Calculated properties

Crystal	Space group	Functional	V(300 K) from an ML potential including phonons [Å^3/atom]	experimental value
Ba3In2O6	I4/mmm	a learned potential, at 300 K with vibrations, on a structure that the potential relaxed and DFT didn't	17.23	volume 17.33 Å³/atom (diffraction)